- nickel selenide [R-3m, no. 166]: r²SCAN+rVV10 volume per atom 17.7 A^3/atom [measured: NiSe (P63/mmc): volume 15.51 Å³/atom (diffraction)]
- Nb3AlC2 [P6_3/mmc, no. 194]: r²SCAN with the coupling to phonons r2SCAN electronic specific heat coefficient γ, including any spin-orbit correction 5.11 mJ/(mol K²)